First-principles data

1. PdTlPb6 [P4bm]: DFT-r2SCAN average volume per atom 30 Å^3/atom
2. alpha-NaMnO2: r2SCANh formation energy from the elements -2.1 eV atom⁻¹
3. Cs2AgNbSe4 [I-4]: r2SCAN+rVV10 mass density 4.64 g/cm^3, energy above the lowest-energy combination of other phases 101 meV atom⁻¹, atomization energy per atom 3.81 eV atom⁻¹
4. CsMnCrBr6 [P6_3/mmc]: DFT-r2SCAN largest site-resolved magnetic moment 4.44 Bohr magnetons, volume magnetization μ0M 0.33 T, energy change from FM to the most stable non-FM ordering 25 meV per magnetic atom
5. PtI4 [Cmmm]: rev-vdW-DF2 average volume per atom 33 Å^3/atom [experiment: PtI4 (Pbca): volume 34.80 Å³/atom (diffraction)]
6. Pd2AuSbSn [P3m1]: r2SCAN+SOC electronic density of states near the Fermi level (within about 0.2 eV) 0.372 states/eV per atom
7. K3ICl4 [P-3m1]: DFT-PBE computed smallest valence-to-conduction band separation at the same k-point 1.97 eV
8. shandite-type Ni3Sn2S2, uniaxial strain ε = +1.2% along [0001]: DFT-PBEsol ρph(300 K) in the ab plane 37.04 μΩ·cm, 300 K lattice-scattering resistivity along c 85.03 μΩ·cm, λe-ph 0.424, 300 K electron mean free path 5.420 nm [experiment: unstrained Ni3Sn2S2 (R-3m): resistivity 40 μΩ cm (polycrystal, 98% dense, 300 K, Linseis LSR3-800)]
9. AlWCAs [P3m1]: PET-OMAD-S (machine-learned potential) lowest zone-centre optic mode frequency (negative when imaginary) 82.87 cm^-1
10. AcBC2N2 [R-3m]: DFT-r2SCAN mass density 5.99 g/cm^3, energy above the lowest-energy combination of other phases 646 meV atom⁻¹, atomization energy per atom 6.10 eV atom⁻¹, density of states at the Fermi energy 0.08 per eV per atom
11. alpha-Ta2C [P-3m1], (0001) in-plane biaxial strain of -3.6%, no out-of-plane cell relaxation: DFT-r2SCAN intrinsic resistivity at 300 K 12 μΩ·cm [experiment: unstrained Ta2C (P-3m1): resistivity 49 μΩ cm (293 K)]
12. ordered BaTe0.25S0.75 [Pm-3m]: GW (G0W0@PBE) computed band gap 2.9 eV
13. BeClF [Pna2_1]: AFQMC on cohesion (against r2SCAN) change in cohesive energy on going from DFT to auxiliary-field QMC -0.03 eV atom⁻¹
14. SrSbSe2Br [P2_12_12_1]: r2SCAN+rVV10 computed band gap 1.4 eV
15. Sc2Nb2C3 [R-3m]: r2SCAN+rVV10 computed band gap 0.0 eV
16. Er6MgPb [Fm-3m]: DFT-r2SCAN average volume per atom 28 Å^3/atom